compound  symmetry  system  experiment  functional  remark  result
In<sub>4</sub>AuPd  P4/mmm  -  -  WC  -  atomic volume 22.8 Å3/atom
FeTi<sub>2</sub>P<sub>3</sub>O<sub>12</sub>  R-3c  -  -  r2SCAN+U  -  modulus of elasticity in shear 63.6 GPa; Young's modulus of elasticity 166 GPa; Poisson ratio 0.31; density 3.28 g/cm3; bulk modulus of elasticity 143 GPa; universal elastic anisotropy index 0.06
Zn<sub>2</sub>BaRb<sub>2</sub>O<sub>4</sub>  C2/m  -  -  hybrid DFT (HSE06)  -  computed energy band gap 3.27 eV
cubic double perovskite NbYBa<sub>2</sub>O<sub>6</sub>  -  -  band gap = 3.8 eV (powder, diffuse reflectance)  r2SCANh  -  computed energy band gap 4.38 eV
WLa<sub>6</sub>O<sub>12</sub>  R-3  conduction-band electrons  -  HSE06 + SOC  The electrons are so heavy that they may hop rather than move in bands, which the calculation assumes  maximum S²σ/τ at 300 K 3.4 ×10¹⁰ W/(m K² s); maximum S²σ/τ at 600 K 2.3 ×10¹⁰ W/(m K² s); maximum S²σ/τ at 900 K 1.7 ×10¹⁰ W/(m K² s)
CsCl-type PuTe  -  -  -  r2SCAN+rVV10  -  μ<sub>0M</sub> 1.27 T; spin polarization at E<sub>F</sub> 100 %
HgCa  -  film, in (110) orientation,, t ≈ 10 Å, outermost Hg atoms replaced with Cd  -  DFT-PBEsol  -  workfunction 3.30 eV
Pt<sub>2</sub>Te<sub>3</sub>S  C2/m  -  -  r2SCAN+rVV10  -  ρλ along the worst axis 85.3 ×10⁻¹⁶ Ω m²
P42/mnm GeO2(100) on Fd-3m Ge(100)  -  -  the interface of Ge with GeO2: valence band offset = 3.8 eV (Ge's edge is the higher), conduction band offset = 0.6 eV (GeO2's edge is the higher)  r2SCAN+rVV10 with HSE06 band edges  -  band offset VBM(GeO<sub>2</sub>) − VBM(Ge) -3.35 eV; band offset CBM(GeO<sub>2</sub>) − CBM(Ge) -0.276 eV
K3BiCd2O6  C2/m  -  -  DFT (r2SCAN)  -  electron effective mass in a direction tilted 4 degrees from the a axis 0.38 m0; m<sub>e</sub>* along b 0.40 m0; effective electron mass at 4° to the ab-plane normal 0.50 m0
crystalline MoWC2 on amorphous ZrO2 with 4.5 O/nm² between them  -  -  -  DFT (r2SCAN)  a learned potential made the glass  work function of the separated electrode 5.479 eV
PaPt3  P63/mmc  -  -  DFT (r2SCAN)  -  mean imaginary dielectric constant ε₂ due to interband transitions at wavelengths of 800 to 2500 nm 18
NbTiO<sub>4</sub>  P-1  -  -  r2SCAN+U  -  maximum spin moment within an atomic sphere 0.66 μ_B
Ru<sub>5</sub>Sc<sub>2</sub>GeSi<sub>2</sub>  P4/mbm  -  -  DFT (r2SCAN)  -  ΔE<sub>f</sub> -0.73 eV/atom
Ge<sub>3</sub>ReO<sub>8</sub>  Pmn2<sub>1</sub>  -  -  hybrid DFT (HSE06)  -  net magnetic moment μ 0.00 μB/atom
MnLaF<sub>5</sub>  C2/c  iron substitutional on manganese (Fe<sub>Mn</sub>), sublattice concentration 1/4  -  PBEsol+DMFT  not the ground state  maximum dynamically screened moment of a d shell in the paramagnetic state 4.916 μ_B; maximum equal-time d-shell moment 4.924 μ_B